DFT results

r²SCAN+rVV10 gives a Ta2B (001)/OsP2 (101) stack a shortest interatomic distance across the interface of 2.57 Å and a potential step due to the interface dipole of 0.12 eV.

DFT-PBEsol predicts that Co3Pd [P6_3/mmc] has an EPC constant λ for minority-spin electrons of 0.34 and a transport EPC parameter in the minority spin channel of 0.35.

DFT (r2SCAN) predicts that Ni6InSb [Pmm2] has a real part ε1 of the complex permittivity for 633 nm light of -6.5 and an absorptive part ε2 of the complex permittivity for 633 nm light of 16.

DFT (r2SCAN) gives MgNiZn2 [I4/mmm] a nickel 3d density of states at the Fermi energy per eV per nickel atom of 0.34 and a zinc 3d density of states at the Fermi energy per eV per zinc atom of 0.005.

DD-r²SCANH with spin-orbit coupling gives BaHfN2 [P4/nmm] a calculated energy gap of 2.57 eV. Experimentally, BaHfN2 (P4/nmm) has a band gap of 2.17 eV (polycrystal, optical absorption edge).

DFT (r2SCAN) gives CoPd3 [R-3m] a V/N of 14.1 Å^3/atom.

DFT (r2SCAN) predicts that ZrTi5C6 [C2/m] has an elastic modulus c46 of 6.4 GPa.

r²SCAN + spin-orbit coupling gives TaCrIr2 [I4/mmm] a magnetocrystalline anisotropy constant of 4.78 MJ/m³ and a magnetocrystalline anisotropy energy of 1.8 meV per magnetic atom.

DFT (r2SCAN) predicts that silicon(IV) sulfide [Pna2_1] (+1.5% biaxial strain parallel to (001)) has a minimum optical phonon frequency ω_min at the Γ point (imaginary modes negative) of 91.67 cm^-1.

r²SCAN, harmonic gives LiB6C [Immm] a minimum optical phonon frequency at q = 0 (r2SCAN, imaginary given as negative) of 165 cm^-1, a highest Γ-point phonon frequency without LO-TO splitting (r2SCAN) of 1123 cm^-1, a lowest r2SCAN phonon frequency at zone-boundary points q = G/2 (negative if imaginary) of 165 cm^-1, a largest-magnitude imaginary frequency in the r2SCAN phonon spectrum (shown as negative, 0 if none) of 0 cm^-1, an ω_max (r2SCAN) of 1131 cm^-1 and a r2SCAN phonon frequency averaged over all modes of 693 cm^-1.

r²SCAN+rVV10 predicts that LaInTe2 [Amm2] has a number of electrons in occupied 5d states per La atom of 2.0, a number of electrons in occupied 4f states per La atom of 0.2, a centroid of the occupied La 4f PDOS (E_VBM = 0) of -1.99 eV, a number of electrons in occupied 5s states per In atom of 1.4, a centroid of the occupied In 5s PDOS (E_VBM = 0) of -4.93 eV and a number of electrons in occupied 5p states per In atom of 1.6.

r²SCAN+rVV10 gives SrAsSe3 [P2_1/c] a density of states effective mass for electrons of 3.4 m_e, an electron effective density of states (Nc) at 300 K of 1.6e+20 cm⁻³, an energy of the next conduction band above the lowest one of 0.00 eV, a mh* of 1.7 m_e, a hole density-of-states effective mass of 3.5 m_e and a NV (300 K) of 1.7e+20 cm⁻³.

DFT (r2SCAN) gives Fe2NbAl [P4/mmm] a DOS(EF) of 0.37 per eV per atom.

DFT (r2SCAN) gives WNi8Pt3 [Pm] a plasma frequency of 4.07 eV, an rms Fermi velocity ⟨v_F²⟩^(1/2) of 3.02 ×10⁵ m/s, a resistivity–mean free path product (ρλ) of 10.7 ×10⁻¹⁶ Ω m², a minimum plasma energy ħω_p of 2.59 eV, an ωp,max of 5.38 eV and a resistivity × MFP along the best axis of 6.19 ×10⁻¹⁶ Ω m².

r²SCAN+rVV10 predicts that C16H21N3 [Cc] has a ΔE_hull of 152 meV/atom, a cohesive energy (E_coh) of 4.72 eV atom⁻¹ and a calculated density of 1.23 g/cm^3.

r²SCAN+rVV10 gives a NbRh3 (100)/YB2 (11-20) stack an interfacial work of separation of 3.93 J/m^2, a shortest interatomic distance across the interface of 2.17 Å and a work function difference (NbRh3 minus YB2) of 1.55 eV.

r²SCAN+rVV10 predicts that AgCuIn2Te4 [I-42m] has an rms displacement of Ag along c at 298 K of 0.187 Å, an rms displacement of Ag perpendicular to c at 298 K of 0.160 Å, an rms displacement of Cu along c at 298 K of 0.147 Å, an rms displacement of Cu perpendicular to c at 298 K of 0.145 Å, an rms displacement of In along c at 298 K of 0.129 Å and an rms displacement of In perpendicular to c at 298 K of 0.125 Å.

DFT (r2SCAN) gives Sr2Zr7O16 [R-3] a bulk modulus divided by modulus of rigidity of 2.03, a longitudinal sound velocity vL of 7.46 km/s, a shear sound velocity of 4.07 km/s, an average speed of sound of 4.54 km/s, a ΘD of 578 K and a minimum phonon thermal conductivity of 1.6 W/m-K.

hybrid DFT (HSE06) predicts that substitutional chlorine on the oxygen site in Gd2S3-type yttrium(III) oxide (multiplicity 4, Wyckoff letter c, fractional position 0.03, 0.25, 0.39) has a (0/+) charge transition level above the VBM of 4.26 eV and a (0/+) charge transition level below the CBM of 0.02 eV.

DFT (r2SCAN) gives Y2RuPtAl4 [Amm2] an incompressibility of 96 GPa.

r²SCAN+rVV10 gives P63/mmc Ti(10-11) on I-42d ZnSiAs2(100) (remark: this method failed a lab check: work of separation) an interfacial work of separation of 2.82 J/m^2.

r²SCAN+rVV10 gives C3H3BrO2 [Cmc2_1] (external pressure of 4 GPa) an orientationally averaged effective hole mass (harmonic average) of 2.969 m_e and a median of the energy distribution of optical transitions of 8.735 eV.

DFT (r2SCAN) gives Y3RhZn2 [Cmmm] a room-temperature resistivity of 41.0 uOhm cm.

hybrid DFT (HSE06) gives lanthanum yttriate [Ibca] a calculated minimum vertical gap between the valence and conduction bands of 4.99 eV and a calculated energy gap including spin-orbit interaction of 4.80 eV.